Ba5In2Al2IrO13Cl [P63/mmc]; r2SCAN (remark: has imaginary modes; without LO-TO splitting); highest phonon wavenumber at q = 0 (without LO–TO splitting): 1003 cm-1
AgTeF6 [Fm-3m], (111)-plane biaxial strain: +0.8%; PET-MAD-S 1.6 (machine-learned potential) (remark: without LO-TO splitting); highest phonon wavenumber at q = 0 (without LO–TO splitting): 452 cm-1
Zr2SnS2Se4 [P3m1], uniaxial strain ∥ [11-20]: -1.2%; rVV10 (remark: without LO-TO splitting); highest phonon wavenumber at q = 0 (without LO–TO splitting): 307 cm-1
C4H3KO4 [Pbcm]; r2SCAN+rVV10 (remark: has imaginary modes; without LO-TO splitting); highest phonon wavenumber at q = 0 (without LO–TO splitting): 3179 cm-1
La2Ru2GeSi [P4mm]; PET-MAD-S 1.6 (machine-learned potential) (remark: without LO-TO splitting); highest phonon wavenumber at q = 0 (without LO–TO splitting): 300 cm-1
rubidium silver gold hydride Rb2AgAuH6 [I4/mmm]; PET-MAD-S 1.6 (machine-learned potential) (remark: without LO-TO splitting); highest phonon wavenumber at q = 0 (without LO–TO splitting): 1900 cm-1
zinc nickel phosphide ZnNiP [P4/nmm]; PBEsol (remark: without LO-TO splitting); highest phonon wavenumber at q = 0 (without LO–TO splitting): 395 cm-1
intermetallic Sc2Au2CuAg [I4/mmm]; PET-MAD-S 1.6 (machine-learned potential) (remark: without LO-TO splitting); highest phonon wavenumber at q = 0 (without LO–TO splitting): 240 cm-1
SrCO3 [R3m]; HSE06 (remark: without LO-TO splitting); highest phonon wavenumber at q = 0 (without LO–TO splitting): 1483 cm-1 [measured: SrCO3 (Pnma): highest zone-centre phonon 1546 cm⁻¹ (298 K, Raman spectroscopy)]
BiGaO3 [R-3c]; SevenNet-l3i5 (machine-learned potential) (remark: without LO-TO splitting); highest phonon wavenumber at q = 0 (without LO–TO splitting): 645 cm-1
ordered OsSi0.75Ge0.25 [R3]; r2SCAN (remark: without LO-TO splitting); highest phonon wavenumber at q = 0 (without LO–TO splitting): 471 cm-1
La3AlC [Pm-3m]; PBEsol (remark: without LO-TO splitting); highest phonon wavenumber at q = 0 (without LO–TO splitting): 142 cm-1
Si2(CN2)N2 [Aea2]; r2SCAN (remark: without LO-TO splitting); highest phonon wavenumber at q = 0 (without LO–TO splitting): 2333 cm-1
intermetallic Mn2FeSn [F-43m]; PBEsol (remark: doubtful; without LO-TO splitting); highest phonon wavenumber at q = 0 (without LO–TO splitting): 266 cm-1
Cs2ZnTiTe4 [I-42m]; PBEsol (remark: without LO-TO splitting); highest phonon wavenumber at q = 0 (without LO–TO splitting): 267 cm-1
Ba2CN2Cl2 [C2/m]; N12 (remark: without LO-TO splitting); highest phonon wavenumber at q = 0 (without LO–TO splitting): 2091 cm-1
Cd4Co [I4/m]; SevenNet-l3i5 (machine-learned potential) (remark: without LO-TO splitting); highest phonon wavenumber at q = 0 (without LO–TO splitting): 172 cm-1
barium arsenide BaAs [P-62m]; r2SCAN+rVV10 (remark: without LO-TO splitting); highest phonon wavenumber at q = 0 (without LO–TO splitting): 246 cm-1
scandium tin oxide Sc3SnO [Pm-3m]; PBEsol (remark: without LO-TO splitting); highest phonon wavenumber at q = 0 (without LO–TO splitting): 455 cm-1
intermetallic Mn2FeAl3 [P4/mmm]; r2SCAN (remark: doubtful; without LO-TO splitting); highest phonon wavenumber at q = 0 (without LO–TO splitting): 354 cm-1
niobium ruthenium silicide NbRuSi [P-6m2], (10-10)-plane biaxial strain: +3%; PET-OMat-S (machine-learned potential) (remark: without LO-TO splitting); highest phonon wavenumber at q = 0 (without LO–TO splitting): 365 cm-1
intermetallic TiRh3 [Pm-3m], uniaxial strain ∥ [001]: -1.5%; PET-OMAD-S (machine-learned potential) (remark: without LO-TO splitting); highest phonon wavenumber at q = 0 (without LO–TO splitting): 228 cm-1
scandium titanium phosphide ScTiP2 [P4/mmm]; PBEsol (remark: without LO-TO splitting); highest phonon wavenumber at q = 0 (without LO–TO splitting): 420 cm-1
TaNbMoP3 [R3]; PET-MAD-S 1.6 (machine-learned potential) (remark: without LO-TO splitting); highest phonon wavenumber at q = 0 (without LO–TO splitting): 362 cm-1